Simulation summary

Boltzmann equation in PET-MAD, on a structure that the potential relaxed and DFT didn't predicts that KLaS₂ (R3̄m) (temperature: 300) has a share of the lattice thermal conductivity that is tunnelling between modes at 300 K by the Boltzmann equation in a learned potential of 2 %, a share of the heat-carrying phonons' scattering that is by four-phonon collisions at 300 K by the Boltzmann equation in a learned potential of 9 % and a free path beyond which half of the heat is carried at 300 K by the Boltzmann equation in a learned potential of 18.8 nm.
GGA-PBEsol predicts that Cs2PbCl6 (Fm-3m) has a volume of 31.4 Å³ per atom. Measurements on Cs2PbCl6 (Fm-3m) find a volume of 31.57 Å³/atom (diffraction).
PET-MAD-S 1.6+D3(BJ) (machine-learned potential) predicts that a two-dimensional crystal of ordered In₀.₅Ga₀.₅Se (R3m) (1 ML) has a cleavage energy of 0.30 J/m².
r2SCAN+rVV10 gives Nb₂CP MAX phase a spin polarisation of the current, negative for the minority spin of 0.0 %, a root-mean-square Fermi velocity of 6.45 10⁵ m/s, a lowest plasma frequency of any direction of 4.98 eV, a resistivity times mean free path of 12.3 10⁻¹⁶ Ω m², a resistivity times mean free path, along the best axis of 11.4 10⁻¹⁶ Ω m² and a resistivity times mean free path, along the worst axis of 12.9 10⁻¹⁶ Ω m².
PW91 predicts that MnNiAsBr (P3m1) (at 4 gigapascals) has a density of states within about 0.2 eV of the Fermi level of 0.514 states/eV per atom, a mean Fermi velocity of 2.808 10⁵ m/s, a spin polarisation near the Fermi level of 36.76 % and a largest spin moment on one atom of 3.091 μB.
HSE06 gives inverse spinel CoFe₂O₄ (P4₁22) a volume of 10.5 Å³ per atom.
r²SCAN predicts that Na₂Rh₃CuB₄ (C222) has a formation energy of -0.16 eV per atom.
PET-MAD-S 1.6 (machine-learned potential) gives hexagonal close-packed Ti (remark: without LO-TO splitting) a highest zone-center phonon of 191 cm⁻¹.
r2SCAN+rVV10 predicts that InGaHfS5 (P-3m1) (remark: or more) has a hole mass in the heaviest direction of 50 mₑ.
LDA predicts that B32 LiAl has a density of states within about 0.2 eV of the Fermi level of 0.173 states/eV per atom and a mean Fermi velocity of 5.474 10⁵ m/s.
PET-OMAD-S (machine-learned potential) gives MgAlSi (P4/nmm) a volume of 17.8 Å³ per atom.
GGA-PBEsol gives NiAs-type TiAs (P6₃/mmc) a resistivity from phonons at 300 K (in the basal plane) of 51.70 μΩ cm, a resistivity from phonons at 300 K (along c) of 26.11 μΩ cm, an electron-phonon coupling constant λ of 0.353 and an electrons' mean free path at 300 K of 3.536 nm.
GGA-PBEsol gives VCd3 (I4/mmm) a density of states within about 0.2 eV of the Fermi level of 0.797 states/eV per atom, a mean Fermi velocity of 3.370 10⁵ m/s, a spin polarisation near the Fermi level of 32.90 %, an elastic constant C11 of 84.77 GPa, an elastic constant C12 of 88.09 GPa and an elastic constant C13 of 67.57 GPa.
r2SCAN+rVV10 gives CrS (C2/c) a largest atomic moment of 3.28 μB, a magnetisation of 0.00 T and a lead of parallel spins over the best other order of -105 meV per magnetic atom. Experimentally, it has an ordered moment of 3.4 μB (for Cr, 77 K).
r²SCAN predicts that ZrCoP2 (P4/nmm) has a formation energy of -0.97 eV per atom.
HSE06@PBE predicts that InCl (Fm-3m) has a theoretical smallest direct gap of 1.973 eV.
r²SCAN predicts that Pt (Fm-3m) (at 6 GPa) has a density of states within about 0.2 eV of the Fermi level of 1.708 states/eV per atom, a mean Fermi velocity of 4.449 10⁵ m/s, a Drude plasma energy (mean over directions) of 9.049 eV and a resistivity times mean free path, ρλ (mean over directions) of 3.544 10⁻¹⁶ Ω m². As measured, Pt (Fm-3m) at ambient pressure has a plasma energy of 5.1 eV.
r2SCAN+rVV10 predicts that NbBO₄ (I4₁/a) has a volume of 8.1 Å³ per atom. When NbBO4 (I41/amd) is measured, the volume is 8.81 Å³/atom (diffraction).
PET-OMat-S (machine-learned potential) gives NbWSi (P6̄2m) a volume of 15.7 Å³ per atom.
r²SCAN gives Li₄UO₅ (I4/m) a volume of 9.9 Å³ per atom.
r²SCAN gives CuZn2GaTe4 (Pmn21) a volume of 27.9 Å³ per atom.
r²SCAN predicts that ThO(CN₂) (P2₁/m) has a volume of 14.4 Å³ per atom.
r²SCAN predicts that wurtzite CdTe has a lattice constant a of 4.632 Å, a lattice constant c of 7.597 Å, a density of 5.647 g/cm³, a mean distance to the nearest neighbour of 2.839 Å, a shortest distance from Te to its first shell of neighbours of 2.839 Å and a longest distance from Te to its first shell of neighbours of 2.844 Å. In the lab, it shows a = 4.57, c = 7.47 Å (wurtzite, 298 K) and a density of 5.9 g/cm³ (wurtzite, 300 K).
r2SCAN+U predicts that KSc₂F₇ (C2) (non-spin-polarized) has a density of 2.50 g/cm³.